Niobium's first ionization potential is 6.76 eV.

The first ionization potential of molybdenum is 7.09 eV.

The first ionization potential of the technetium atom is 7.12 eV.

Ruthenium has a first ionization potential of 7.36 eV.

Rhodium's first ionization potential is 7.46 eV.

Palladium's first ionization potential is 8.34 eV.

The measured first ionization potential of silver is 7.58 eV.

The first ionization potential of cadmium is 8.99 eV.

Indium has a first ionization potential of 5.79 eV.

The measured first ionization potential of tin is 7.34 eV.